{"formula": "4H diamond (C)", "sg": "P63/mmc", "experiment": "C (phase not stated): band gap = 5.47 eV (indirect)", "xc": "DFT-HSE06", "theoretical band gap [eV]": 5.74}
{"formula": "ZrTi2O6", "sg": "P-31m", "xc": "DFT-HSE06", "theoretical band gap [eV]": 4.30}
{"formula": "Li2TiCl6", "sg": "P-31m", "xc": "evGW0", "theoretical band gap [eV]": 5.25}
{"formula": "rock-salt SrO", "sg": "Fm-3m", "experiment": "band gap = 5.8 eV", "xc": "GW (G0W0 from PBE)", "theoretical band gap [eV]": 4.80}
{"formula": "V5O8", "sg": "P-1", "xc": "r²SCAN+U", "theoretical band gap [eV]": 0.34}
{"formula": "HfZr2MoB8", "sg": "Pmmm", "xc": "WC", "theoretical band gap [eV]": 0.00}
{"formula": "Na2HfO3", "sg": "Immm", "xc": "DFT-HSE06", "theoretical band gap [eV]": 5.25}
{"formula": "PdVS2", "sg": "P63/mmc", "xc": "DFT-r2SCAN", "theoretical band gap [eV]": 0.00}
{"formula": "NaLiCO3", "sg": "C2/m", "xc": "HSE06@PBE", "theoretical band gap [eV]": 6.00}
{"formula": "BiCd2O2(AsO4)", "sg": "Cmc21", "xc": "DFT-HSE06", "theoretical band gap [eV]": 3.70}
{"formula": "K2TeOF4", "sg": "Cmcm", "xc": "DFT-HSE06", "theoretical band gap [eV]": 6.46}
{"formula": "K2CuMoF6", "sg": "P-3m1", "xc": "r²SCANh", "theoretical band gap [eV]": 2.75}
{"formula": "TlSeH", "sg": "I4/m", "xc": "DD-r²SCANH with spin-orbit coupling", "theoretical band gap [eV]": 1.20}
{"formula": "EuYbSnCl6", "sg": "P-6", "xc": "r²SCAN+rVV10", "theoretical band gap [eV]": 0.62}
{"formula": "Cs2SbI5", "sg": "P4/mmm", "xc": "DFT-HSE06", "theoretical band gap [eV]": 0.48}
{"formula": "TaSeF3", "sg": "Imm2", "xc": "r²SCAN+rVV10", "theoretical band gap [eV]": 2.38}
{"formula": "LiBeSb", "sg": "P4/nmm", "xc": "GW (G0W0 from PBE)", "theoretical band gap [eV]": 1.11}
{"formula": "CaScSiH", "sg": "P-6m2", "xc": "DFT-PBEsol", "theoretical band gap [eV]": 0.00}
{"formula": "In3SnPSe3", "sg": "P3m1", "xc": "DFT-HSE06", "theoretical band gap [eV]": 0.84}
{"formula": "CaAlSiO4F", "sg": "C2/c", "xc": "DD-r²SCANH", "theoretical band gap [eV]": 9.48}
{"formula": "Ti2Ru3Sb2", "sg": "R3m", "xc": "DD-r²SCANH with spin-orbit coupling", "theoretical band gap [eV]": 0.75}
{"formula": "Sr3SiO", "sg": "C2221", "experiment": "Sr3SiO (Pnma): optical gap = 0.84 eV (from a Tauc plot for a direct gap, at room temperature, by diffuse reflectance, on a pressed powder)", "xc": "DFT-HSE06", "theoretical band gap [eV]": 0.97}
{"formula": "Li3Bi", "sg": "Fm-3m", "case": "on the lattice of Li3Sb", "experiment": "unstrained Li3Bi (Fm-3m): band gap = 0.7 eV (thermal gap)", "xc": "GLLB-SC", "theoretical band gap [eV]": 1.14}
{"formula": "AlB4N3As2", "sg": "Cm", "xc": "HSE06@PBE", "theoretical band gap [eV]": 1.22}